First-principles data

Within r2SCAN+rVV10, hexagonal AuAgY2S4 [P-6m2, #187] is found to have a calculated bandgap energy of 2.11 eV.

orthorhombic InIr2Sr6 [Immm, #71] was studied in r²SCAN, where its average volume per atom equals 34.1 Å³ per atom.

Within r2SCAN with HSE06 band edges, the SiO2–In3Mo interface (remark: a learned potential made the glass; doubtful) is found to have a Schottky barrier height for holes of 5.054 eV.

Within r²SCAN, Ca3Ag2InAl6 [R-3m] is found to have a mean Bader atomic volume of calcium of 14.8 Å^3, a mean Bader atomic volume of silver of 26.1 Å^3, a mean Bader atomic volume of indium of 30.5 Å^3 and a mean Bader atomic volume of aluminum of 20.5 Å^3.

triclinic Ba2B10O17 [P-1, #2] was studied in r²SCAN, where its electron effective mass equals 0.75 mₑ.

Within HSE06, RbTmSiSe4 [P21/m] (remark: 4f levels left out) is found to have a calculated bandgap energy of 2.77 eV.

Within r2SCAN+rVV10, monoclinic BiCa3P [C2/c, #15] is found to have a calculated Eg (direct) of 1.36 eV and a calculated Eg (with SOC) of 1.04 eV.

Within GGA-PBEsol, hexagonal Cd3AgLa2 [P-6m2, #187] is found to have a lowest zone-center optical phonon frequency (negative if imaginary) of 54.74 cm⁻¹, a phonon-induced electrical resistivity parallel to the basal plane at 300 K of 69.52 μΩ·cm, an e-ph resistivity at 300 K (I ∥ c) of 41.76 μΩ·cm, an electron-phonon interaction constant lambda of 0.570 and an electron MFP at 300 K of 3.505 nm.

antiperovskite Mg3SbN was studied in HSE06, where its calculated Eg (direct) equals 1.56 eV and its calculated Eg (with SOC) equals 1.25 eV. Measurements on Mg3SbN (Pm-3m) find a smallest direct gap of 1.3 eV (film, 295 K, optical absorption onset).

hexagonal V4SiC2P [P-6m2, #187] was studied in r²SCAN, where its wavelength of the dip in reflectivity equals 410 nm and its reflectance at the dip equals 42 %.

Within r²SCAN, orthorhombic In3CuSc2 [Pmm2, #25] is found to have a bulk modulus under hydrostatic loading of 76.3 GPa.

monoclinic La2ONBr [C2/m, #12] was studied in HSE06, where its calculated bandgap energy equals 3.07 eV.

Within HSE06 + spin-orbit coupling, a Hg0.0625Zn0.9375S0.875Se0.125/ZnS heterostructure, strained to ZnS0.9375Se0.0625 (001) is found to have a ΔEc (ZnS relative to Hg0.0625Zn0.9375S0.875Se0.125) of 0.274 eV, a ΔEv (Hg0.0625Zn0.9375S0.875Se0.125 relative to ZnS) of 0.237 eV, a calculated energy gap of Hg0.0625Zn0.9375S0.875Se0.125 of 2.85 eV and a calculated energy gap of ZnS of 3.36 eV.

Within rVV10, monoclinic PtCoSe4 [P2/m, #10] (+3% [010] uniaxial strain) is found to have a lowest zone-center optical phonon frequency (negative if imaginary) of 105.0 cm⁻¹.

o-Ni4B3 was studied in r²SCAN, where its rms vibrational amplitude of nickel along a single axis at T = 0 K equals 0.039 Å and its rms vibrational amplitude of boron along a single axis at T = 0 K equals 0.058 Å.

triclinic CrMgLa2O6 [P-1, #2] was studied in r2SCAN+U, where its C44 equals 81.0 GPa, its C55 equals 90.5 GPa, its C66 equals 98.8 GPa, its C14 equals 22.2 GPa, its C15 equals -25.7 GPa and its C16 equals -2.9 GPa.

Within r2SCAN+rVV10 with HSE06 band edges, a Sb substitutional on Se (Sb_Se) in trigonal AlSiSe3 [P-31m, #162] (in the growth environment that most promotes this defect) is found to have a formation energy at the VBM for charge state +1 of 0.53 eV, a formation energy at the VBM for charge state 0 of 1.65 eV and a formation energy at the VBM for charge state -1 of 3.18 eV.

Ir3Ge7-type Mo3Sb7 was studied in PBE+D3, where its a-axis lattice constant equals 9.536 Å. Experimentally, it has a = 9.591 Å (Ir3Ge7 type).

β1-Cu3Al [Fm-3m] was studied in r²SCAN, where its free-carrier plasma frequency equals 9.25 eV, its r.m.s. Fermi speed equals 12.5 ×10⁵ m/s and its interconnect figure of merit ρλ equals 7.19 ×10⁻¹⁶ Ω m².

NaFe3(PO4)3 [C2/c] was studied in r2SCAN+U, where its C44 equals 35.8 GPa, its C55 equals 67.6 GPa, its C66 equals 37.5 GPa, its C15 equals 16.7 GPa, its C25 equals -1.0 GPa and its C35 equals -9.7 GPa.

Within r2SCAN+rVV10, orthorhombic CH3KN2O [Pbca, #61] is found to have a conduction-band effective mass along a of 0.65 mₑ, an effective electron mass in the c direction of 0.71 mₑ and an electron effective mass along the b axis of 0.91 mₑ.

rhombohedral GdOF [R-3m, #166] was studied in HSE06, where its calculated Eg (direct) equals 6.38 eV and its calculated Eg (with SOC) equals 6.29 eV.

trigonal HgNb2C [P-3m1, #164] was studied in r²SCAN, where its modulus of rigidity (G) equals 71 GPa and its E equals 185 GPa.

Electron carriers in tetragonal In2Ba3O5Te [P4/mmm, #123] was studied in r2SCAN + spin-orbit coupling (remark: The undoped crystal's own electrons and holes change the coefficient by 10 μV/K or more up to 10¹⁹ per cm³ at 300 K, up to 10¹⁹ at 600 K and up to 10¹⁹ at 900 K, and the second set's often at heavier doping and lower temperature too. Those values hang on the gap, and on giving electrons and holes the same relaxation time. r2SCAN usually makes a gap too narrow. HSE06 gives these bands a gap of 0.42 eV), where its thermoelectric power at 900 K and a carrier density of 1e+18 cm⁻³ equals -66 uV/K, its thermoelectric power at 900 K and a carrier density of 1e+19 cm⁻³ equals -79 uV/K and its thermoelectric power at 900 K and a carrier density of 1e+20 cm⁻³ equals -90 uV/K.